Calculated properties

With r²SCAN+U, we obtain for GaAl2VO6 (R3) a gravimetric heat capacity at constant volume (298 K) of 0.638 J/(g K). With r2SCAN meta-GGA, we obtain for Ba2HCl2F (P4/nmm) a nearest-neighbour Ba–F distance of 2.65 Å, a nearest-neighbour Ba–H distance of 2.66 Å and a nearest-neighbour Ba–Cl distance of 3.21 Å. Calculations on Zn3BeO4 (I-42m) with r2SCAN meta-GGA (remark: without LO-TO splitting) yield a top zone-centre optical mode of 673 cm-1. With r²SCAN with HSE06's shift, we obtain for a-Se68As27Ge5 (remark: a learned potential made the glass; this method failed a lab check: Tauc gap, between like materials) a calculated Tauc band gap of 1.630 eV. Calculations on Hf2CrAl3 (R-3m) with r2SCAN meta-GGA yield a Hf 5d partial density of states at the Fermi level per eV per Hf atom of 0.82, a Cr 3d partial density of states at the Fermi level per eV per Cr atom of 0.95 and an Al 3p partial density of states at the Fermi level per eV per Al atom of 0.20. With r²SCAN+rVV10, we obtain for In2TiCl6 (C2/m) a mass per unit volume of 3.466 g/cm^3, a mean nearest-neighbour distance of 2.474 Å, a cell length a of 7.847 Å, a unit-cell edge length b of 9.074 Å, a conventional-cell β of 104.0 deg and a mean radius of the first coordination shell around the chlorine site of 2.346 Å. Calculations on crystalline Ti3WC4 on a-Al2O3 with r²SCAN with HSE06 band edges (remark: a learned potential made the glass; doubtful) yield a Schottky barrier Φp of 4.149 eV. With r²SCAN shifted to the HSE06 gap, we obtain for Ag2ScInS4 (I-4) a long-wavelength refractive index of 2.39, an electronic dielectric constant of 5.73, a n(589 nm) of 2.57, a double refraction at long wavelengths of 0.009, a birefringence at 589 nm of 0.004 and a direct optical absorption onset E_onset at 1 μm⁻¹ of 2.74 eV. With r²SCAN+rVV10, we obtain for ZrGeF6 (P2/c) an energy above the convex hull of 18 meV/atom, an E_coh of 5.29 eV atom⁻¹ and a mass per unit volume of 4.43 g/cm^3. Calculations on Sr2CoPdAs4 (Amm2) with r2SCAN meta-GGA yield a calculated band gap Eg of 0.00 eV. With rigid-ion Morse (force field), we obtain for lithium barium orthosilicate (I-42m) a polycrystalline shear modulus in the Voigt-Reuss-Hill approximation of 36.67 GPa, a Hill Young's modulus EH of 95.69 GPa, a c11 of 134.8 GPa, a c12 of 82.08 GPa, a c13 of 44.55 GPa and a c33 of 129.3 GPa. Calculations on Pt9Si2Sb (P4/mmm) with r2SCAN meta-GGA yield a Pt 5d partial density of states at the Fermi level per eV per Pt atom of 0.50, a Si 3p partial density of states at the Fermi level per eV per Si atom of 0.26, a Sb 5s partial density of states at the Fermi level per eV per Sb atom of 0.080 and a Sb 5p partial density of states at the Fermi level per eV per Sb atom of 0.56. With HSEsol, we obtain for Nb5Ga3 (I4/mcm) a formation energy per atom of -0.46 eV atom⁻¹. In the lab, it shows a formation enthalpy of -212 kJ/mol (by direct synthesis calorimetry). Calculations on Fm-3m YSb(100) on C2/c Bi2Se3O10(110) with r²SCAN+rVV10 with HSE06 band edges (remark: this method failed a lab check: a barrier's change between two metals on one substrate) yield a Schottky barrier Φn of 0.294 eV and a Schottky barrier Φp of 4.40 eV. Calculations on Sc4GaO (Cmcm) with r2SCAN meta-GGA yield a reflectivity for light of wavelength 450 nm of 48 %, a reflectivity for light of wavelength 550 nm of 50 %, a reflectivity for light of wavelength 633 nm of 53 % and a reflectivity for light of wavelength 650 nm of 53 %. With r²SCAN + SOC, we obtain for AgAsP2Se6 (R-3) a r2SCAN gap with SOC of 1.42 eV. Calculations on Ca2GaRuO6 (P21/c) with r2SCAN meta-GGA yield a calculated direct band gap of 1.09 eV. With r2SCAN meta-GGA, we obtain for NbRu3Al2 (P4/mmm) a per-atom electron population of the occupied Nb(4d) states of 3.9, a centroid of the occupied Nb 4d PDOS (EF = 0) of -3.41 eV, a per-atom electron population of the occupied Ru(4d) states of 7.5, a centroid of the occupied Ru 4d PDOS (EF = 0) of -2.50 eV, a per-atom electron population of the occupied Al(3p) states of 2.0 and a centroid of the occupied Al 3p PDOS (EF = 0) of -3.66 eV. Calculations on VNiPd (Imm2) with r2SCAN meta-GGA yield an elastic stiffness constant C44 of 125 GPa, an elastic stiffness constant C55 of 64.5 GPa and an elastic stiffness constant C66 of 130 GPa. With r²SCAN+U+rVV10, we obtain for Cu(BF4)F (C2/c) a magnetic moment of 0.00 μB/atom. Calculations on Sr4Sn2Se9 (Pbam) with HSE06 hybrid DFT yield a calculated band gap Eg of 1.58 eV. Calculations on Li2MgN2H2 (Pbcn) with r2SCAN meta-GGA yield a mean Bader charge on lithium atoms of 0.87 e, a mean Bader charge on magnesium atoms of 1.68 e, a mean Bader charge on nitrogen atoms of -1.98 e and a mean Bader charge on hydrogen atoms of 0.27 e. Calculations on Sb on Ge's site in SnGe3O8 (Immm) (site 4f at 0.25 0.5 0) with DD-RSH-CAM (remark: further charges may be stable) yield a transition level ε(+/0) measured from the VBM of 4.64 eV and a transition level ε(+/0) measured down from the CBM of 0.02 eV. With DFT-LDA, we obtain for Ba2PdSe (R-3m) a calculated lowest direct bandgap of 0.734 eV. With DFT-LDA, we obtain for CaSn2Se3 (Immm) ([001], [010] shear strain component = +0.75%) a strain energy of 0.088 meV/atom and a shearing stress (τ) of 0.145 GPa. With r2SCAN meta-GGA, we obtain for Sr2H3B5O11 (C2) a linear pressure coefficient of Eg of 70.0 meV/GPa, a calculated hydrostatic deformation potential of the gap (dE_g/dlnV) of -6.00 eV and a bulk modulus under hydrostatic loading of 85.8 GPa. Calculations on MgAl2VO6 (P1) with r²SCAN+U yield a root-mean-square displacement of magnesium atoms along a at 298 K of 0.064 Å, a root-mean-square displacement of magnesium atoms along b at 298 K of 0.065 Å, an rms vibrational amplitude of magnesium in the c direction at 298 K of 0.070 Å, a root-mean-square displacement of aluminum atoms along a at 298 K of 0.058 Å, a root-mean-square displacement of aluminum atoms along b at 298 K of 0.060 Å and an rms vibrational amplitude of aluminum in the c direction at 298 K of 0.060 Å. With r²SCAN+rVV10, we obtain for C18H26Cl2N2 (P-1) a density of states effective mass for electrons of 6.8 mₑ, a conduction band effective density of states Nc at 300 K of 4.5e+20 cm⁻³, an energy of the next conduction band above the lowest one of 0.69 eV, a hole effective mass of 4.7 mₑ, a valence-band density-of-states effective mass of 8.6 mₑ and an effective density of states in the valence band at 300 K of 6.4e+20 cm⁻³. With r²SCAN, from the optical spectrum, we obtain for Li2Ca6Sc4O11 (R3m) (wavelength: 555, thickness: 200) a Drude plasma energy ħω_p of 1.93 eV. Calculations on Ru2HfGe (Fm-3m) with r2SCAN meta-GGA yield a cell volume per atom of 15.0 Å³/atom. Calculations on holes in Ag3SnP7 (P21/m) with r²SCAN + SOC (remark: The undoped crystal's own electrons and holes change the coefficient by 10 μV/K or more up to 10¹⁸ per cm³ at 600 K and up to 10¹⁹ at 900 K, and the second set's often at heavier doping and lower temperature too. Those values hang on the gap, and on giving electrons and holes the same relaxation time. r2SCAN usually makes a gap too narrow. HSE06 gives these bands a gap of 1.09 eV) yield a thermopower at 900 K for a doping level of 1e+18 cm⁻³ of 51 μV/K, a thermopower at 900 K for a doping level of 1e+19 cm⁻³ of 426 μV/K, a thermopower at 900 K for a doping level of 1e+20 cm⁻³ of 288 μV/K and a thermopower at 900 K for a doping level of 1e+21 cm⁻³ of 117 μV/K. With r²SCAN+U, we obtain for Cs2Cu3ZrF12 (R-3m) a Cs-site Vzz of -0.177 ×10²¹ V/m², a ηQ(Cs) of 0.05, an absolute value of the nuclear quadrupole coupling constant of cesium of 0.015 MHz, a maximum cesium nuclear quadrupole resonance (NQR) frequency of 0.003 MHz, a Cu-site Vzz of -22.4 ×10²¹ V/m² and a ηQ(Cu) of 0.10.